{"formula": "monoclinic AgCrO2", "sg": "No. 13", "xc": "r²SCAN+U shifted to the HSE06 gap", "refractive index n (λ → ∞)": 2.43, "high-frequency relative permittivity": 5.92, "index of refraction n for 589 nm light": 2.57, "Δn (long-wavelength limit)": 0.094, "birefringence at 589 nm": 0.105, "Vd": 14}
{"formula": "tetragonal Sc5C2", "sg": "No. 88", "xc": "r2SCAN", "mass density [g/cc]": 3.15, "energy above the convex hull of competing phases [meV/atom]": 17, "cohesive energy [eV atom⁻¹]": 5.53, "electronic density of states at the Fermi level N(EF) [per eV per atom]": 0.72}
{"formula": "CaGdIrPt", "sg": "Amm2", "xc": "LDA", "net magnetic moment μ [μ_B/atom]": 1.7}
{"formula": "orthorhombic Sc5Sb2As", "sg": "No. 62", "xc": "r2SCAN", "net magnetic moment μ [μ_B/atom]": 0.1}
{"formula": "tetragonal Sr2Zn4Ge3Si", "sg": "No. 115", "xc": "r2SCAN", "D(EF) [per eV per atom]": 0.20}
{"formula": "orthorhombic MgZnS2", "sg": "No. 33", "case": "at 600 K", "xc": "r2SCAN", "median free path ℓ of the phonons that carry heat [nm]": 74, "median speed of heat-carrying phonons [km s⁻¹]": 2.7, "median lifetime of heat-carrying phonons [ps]": 24}
{"formula": "C8H8Cl2N4Zn", "sg": "Ccce", "case": "holes", "xc": "HSE06+SOC", "Seebeck coefficient at 600 K and a carrier concentration of 1e+18 cm⁻³ [μV/K]": 717, "Seebeck coefficient at 600 K and a carrier concentration of 1e+19 cm⁻³ [μV/K]": 519, "Seebeck coefficient at 600 K and a carrier concentration of 1e+20 cm⁻³ [μV/K]": 322, "Seebeck coefficient at 600 K and a carrier concentration of 1e+21 cm⁻³ [μV/K]": 133}
{"formula": "monoclinic Li2UGeSe4", "sg": "No. 10", "xc": "r2SCAN", "splitting between the top valence band and the next same-spin band [eV]": 0.32}
{"formula": "orthorhombic Hg2CdTe2Se(100)", "sg": "No. 36", "xc": "r²SCAN+rVV10", "surface ionization energy [eV]": 5.5}
{"formula": "rhombohedral Ru2Ni3Cu2", "sg": "No. 166", "case": "substitutional Au on the Ni site (next to 12 Ni), 8.33% Au", "xc": "r2SCAN", "average DOS within approximately ±0.4 eV of the Fermi level [states/eV per atom]": 0.990, "spin polarization P close to the Fermi level [%]": -40.11, "total spin moment per cell [Bohr magnetons]": 7.554, "maximum local spin moment [Bohr magnetons]": 0.787}
{"formula": "cubic Cs2SrVCl6", "sg": "No. 225", "xc": "r²SCAN+U+rVV10", "mean atomic volume [Å^3/atom]": 30}
{"formula": "tetragonal Mn2B", "sg": "I4/mcm", "xc": "LAK", "remark": "in its own antiferromagnetic order", "net magnetic moment μ [μ_B/atom]": 0.0}
{"formula": "monoclinic Ca2Au2Ag3", "sg": "No. 12", "xc": "PBEsol", "average DOS within approximately ±0.2 eV of the Fermi level [states/eV per atom]": 0.303}
{"formula": "monoclinic K4N2Br3", "sg": "No. 15", "xc": "HSE06", "calculated bandgap [eV]": 2.0}
{"formula": "monoclinic LaAs2", "sg": "No. 14", "xc": "HSE06+SOC", "undoped Seebeck coefficient along the best-conducting direction at 300 K [μV/K]": -99, "undoped Seebeck coefficient along the best-conducting direction at 600 K [μV/K]": -45, "undoped Seebeck coefficient along the best-conducting direction at 900 K [μV/K]": -27, "intrinsic Seebeck coefficient along the second most conductive axis at 300 K [μV/K]": 260, "intrinsic Seebeck coefficient along the second most conductive axis at 600 K [μV/K]": 98, "intrinsic Seebeck coefficient along the second most conductive axis at 900 K [μV/K]": 30}
{"formula": "cubic CrMnRuSn", "sg": "No. 216", "xc": "r2SCAN", "calculated bandgap [eV]": 0.0}
{"formula": "orthorhombic FeNiAl5(001)", "sg": "No. 38", "case": "no spin", "xc": "r2SCAN", "γ_surf [J/m^2]": 1.6}
{"formula": "orthorhombic Sr2BiGaSe5", "sg": "No. 36", "xc": "r²SCAN+rVV10", "enthalpy of formation [eV atom⁻¹]": -1.4}
{"formula": "orthorhombic BaMgTe2O7", "sg": "No. 40", "xc": "HSE06", "calculated direct gap Eg^dir [eV]": 3.95, "mass density [g/cc]": 5.62, "energy above the convex hull of competing phases [meV/atom]": -1}
{"formula": "monoclinic La6RuIr2Br3", "sg": "No. 12", "xc": "r²SCAN+rVV10", "real part of the dielectric constant at a wavelength of 633 nm": 6.2, "ε2 at 633 nm": 9.9}
{"formula": "orthorhombic SrGaP", "sg": "No. 62", "xc": "HSE06", "phonon mean-free-path at a normalised accumulated thermal conductivity of 0.5 at 300 K (Peierls–Boltzmann equation, HSE06) [nm]": 36.6, "four-phonon scattering fraction for heat-carrying phonons at 300 K (BTE, HSE06) [%]": 4.7}
{"formula": "WO3", "sg": "P21/c", "xc": "GW (G0W0@r²SCAN)", "calculated bandgap [eV]": 3.3, "experiment": "WO3 (monoclinic, P21/c): band gap = 2.61 eV (powder, UV-vis diffuse reflectance)"}
{"formula": "Ra2ZrSnO6", "sg": "Fm-3m", "case": "-1% biaxial strain in the (001) plane", "xc": "PBEsol", "lowest zone-centre optic mode frequency (negative when imaginary) [cm^-1]": 93.48, "average high-frequency dielectric constant": 4.788, "directionally averaged long-wavelength refractive index": 2.188, "Δn (ne − no)": 0.000}
{"formula": "monoclinic Mg2Ti7O15", "sg": "No. 11", "xc": "r²SCAN+U", "net magnetic moment μ [μ_B/atom]": 0.1}